## trigonal Tl2S [P-3m1]
HSE06+D3 results
net magnetic moment μ: 0.00 μ_B/atom

## SnSO4, atomically thin sheet, strained +1% along both in-plane axes
DFT-PBEsol results
valence band maximum below the vacuum level: 7.94 eV

## hexagonal Sr2Sb [P-62m]
DFT-r2SCAN results
maximum local magnetic moment: 0.17 μ_B
spontaneous magnetization: 0.10 T
magnitude of the spin polarisation of the Fermi-level density of states: 99 %
energy by which FM order is favored over the best competing order: 6 meV per magnetic atom

## monoclinic ordered Si0.5Ge0.5 [C2/m], Ge_Si⁰ center (site 1 of 3), 36-site supercell
HSE06@PBE results
calculated widest band gap in the vicinity of the Fermi level: 1.052 eV
calculated HOMO-LUMO energy gap ΔEHL: 1.052 eV
experimental value: Si0.5Ge0.5 (alloy, amorphous): optical gap 1.45 eV (film, hydrogenated a-Si,Ge:H, about 50 at.% Ge, glow discharge, Tauc plot)

## RhMoF6 [R-3]
r²SCAN+U results
remark: the magnetic order is undecided
net magnetic moment μ: 0.38 μ_B/atom

## cubic ScNi [Pm-3m]
DFT-r2SCAN results
mean atomic volume: 15.6 Å³/atom
experimental value: volume 15.94 Å³/atom (diffraction)

## tetragonal CSi5N8 [I-4]
DFT-PBEsol results
average electron effective mass: 0.55 mₑ

## cubic RuPtAgTa [F-43m]
DFT-r2SCAN results
bulk modulus K: 239 GPa

## tetragonal Sr2NiIrO6 [I4/m]
DFT-r2SCAN results
volumetric mass density: 7.19 g/cm^3
energy above the convex hull of competing phases: -32 meV per atom
atomization energy per atom: 5.17 eV per atom

## cubic Rb2NiI6 [Fm-3m]
r²SCAN+rVV10 results
volumetric mass density: 4.99 g/cm^3
energy above the convex hull of competing phases: 68 meV per atom
atomization energy per atom: 2.53 eV per atom
density of states at the Fermi level: 0.50 per eV per atom

## calcite-type ScBO3 [R-3c]
r²SCAN+rVV10 results
lowest zone-centre optical mode frequency: 184 cm⁻¹
wavenumber of the highest vibrational mode at the Brillouin zone center with TO–LO splitting: 1387 cm⁻¹

## monoclinic TiSnS2Se2 [Cm], atomically thin sheet, number of layers: 1
PBE+D3(BJ) results
cleaving energy: 0.38 J/m2

## monoclinic YCuAl2 [Cm]
DFT-r2SCAN results
volumetric mass density: 4.79 g/cm^3
atomization energy per atom: 4.30 eV per atom
density of states at the Fermi level: 0.44 per eV per atom

## tetragonal BaAg2Hg2S4 [P4/nbm]
DFT-r2SCAN results
mean atomic volume: 28.4 Å³/atom

## wurtzite ZnTe [P6_3mc], P = 1.5 GPa
PBEsol+D3(BJ)+SOC results
orientationally averaged effective hole mass (harmonic average): 0.179 mₑ
experimental value: ZnTe (F-43m) at ambient pressure: hole mass 0.68 m_e

## triclinic LiCa3NbN4 [P-1]
DFT-r2SCAN results
mean atomic volume: 15.2 Å³/atom

## tetragonal PrPd4Ag5 [P4/mmm]
phonons alone in r²SCAN, at 300 K results
r2SCAN electron mean free path at 300 K: 25.6 nm

## vacancy-ordered double perovskite Cs2SnBr6
DFT-r2SCAN results
heat of formation: -1.45 eV per atom

## cubic CsLiSe [P2_13]
DFT-r2SCAN results
heat of formation: -1.35 eV per atom

## monoclinic Hg2SeO2F2 [P2/c]
r²SCAN+D4 results
mean atomic volume: 17.7 Å³/atom

## PON [I212121]
DFT-HSE06 results
calculated energy gap: 6.81 eV

## monoclinic BaAg2CuTe3 [Pm]
DFT-r2SCAN results
calculated energy gap: 0.00 eV

## trigonal CaGe2 [P-3m1]
DFT-PBEsol results
C44: 38.11 GPa
Poisson's ratio (Voigt–Reuss–Hill average): 0.275
isotropic aggregate VP: 4.484 km s⁻¹
shear sound speed (polycrystalline): 2.500 km s⁻¹
θD from elastic constants: 293.4 K

## tetragonal CsHg4P3 [P4/mmm]
DFT-r2SCAN results
volumetric mass density: 7.98 g/cm^3
energy above the convex hull of competing phases: 311 meV per atom
atomization energy per atom: 1.52 eV per atom
density of states at the Fermi level: 0.22 per eV per atom